First-principles data

Experimentally, Y (P63/mmc) at ambient pressure has a density of 4.47 g/cm³. Experimentally, Y (hcp, P63/mmc) at ambient pressure has a = 3.64, c = 5.74 Å (298 K). According to GGA-PBEsol, hexagonal close-packed Y (pressure: 4.5 GPa) has a lattice constant a of 3.475 Å, a lattice constant c of 5.452 Å, a density of 5.179 g/cm³, a mean distance to the nearest neighbour of 3.385 Å, a shortest distance from Y to its first shell of neighbours of 3.385 Å and a longest distance from Y to its first shell of neighbours of 3.475 Å.

According to GGA-PBEsol, SnMg₂GeO₆ (Pm) (2/2 superlattice) has a volume of 11.3 Å³/atom.

Experiment gives V2NaKO6 (C2/c) a volume of 15.07 Å³/atom (296 K, diffraction). According to r²SCAN, V₂NaKO₆ (C2/c) has a volume of 14.8 Å³/atom.

According to r²SCAN, MgCaN₂H₂ (P3m1) has a static permittivity of 11.5.

According to GGA-PBE, La2NdAu3Te3 (P-62m) has a density of 8.93 g/cm³ and an energy above competing phases of 70 meV/atom.

According to r²SCAN, IrLi₃Ge (R3m) has a density of 6.85 g/cm³, an energy above competing phases of -4 meV/atom, a cohesive energy of 3.55 eV/atom and a states at Fermi level of 0.32 per eV per atom.

At the r²SCAN level, Pd4BiSb12 (P1) shows an energy of formation of -0.16 eV/atom.

In experiments on Gd2O3 (Ia-3), the formation enthalpy is -1819.6 kJ/mol (298.15 K). According to r²SCAN, A-type Gd₂O₃ (remark: doubtful: it includes the strain energy of another functional's geometry) has an energy of formation of -3.69 eV/atom.

At the r2SCAN+rVV10 level, Cd₂SrAs₂ (P3̄m1) shows a volume of 25.4 Å³/atom.

At the HSE level, TlGaS₂O₈ (P3̄) shows a calculated band gap of 6.16 eV.

At the MACE-MPA-0 (machine-learned potential) level, Co₂RhMo (P4/mmm) shows an elastic constant C44 of 165.7 GPa, a Poisson's ratio (Hill average) of 0.268, a longitudinal speed of sound in a polycrystal of 6.406 km/s, a transverse speed of sound in a polycrystal of 3.604 km/s and an elastic Debye temperature of 511.7 K.

At the r2SCAN+rVV10 level, NaBS₂O₈ (P2/c) shows a shear modulus of 18 GPa and a Young's modulus of 47 GPa.

At the r²SCAN level, MnUB₄ (Cmmm) (remark: the crystal is unstable) shows an energy given off in reacting with ice of 2.66 eV per molecule.

According to GGA-PBEsol, TlPd₃H (Pm3̄m) has a mean linear thermal expansion at 300 K in the full quasi-harmonic approximation by PBEsol of 19.9 10⁻⁶/K and a share of the other modes' expansion at 300 K that stiffening modes cancel, by PBEsol of 0.0 %.

At the r²SCAN level, Bi₂Pd (Pa3̄) shows an energy of formation of -0.19 eV/atom.

At the r²SCAN level, HfCo3BeB (P6/mmm) shows a shear modulus of 133 GPa and a Young's modulus of 333 GPa.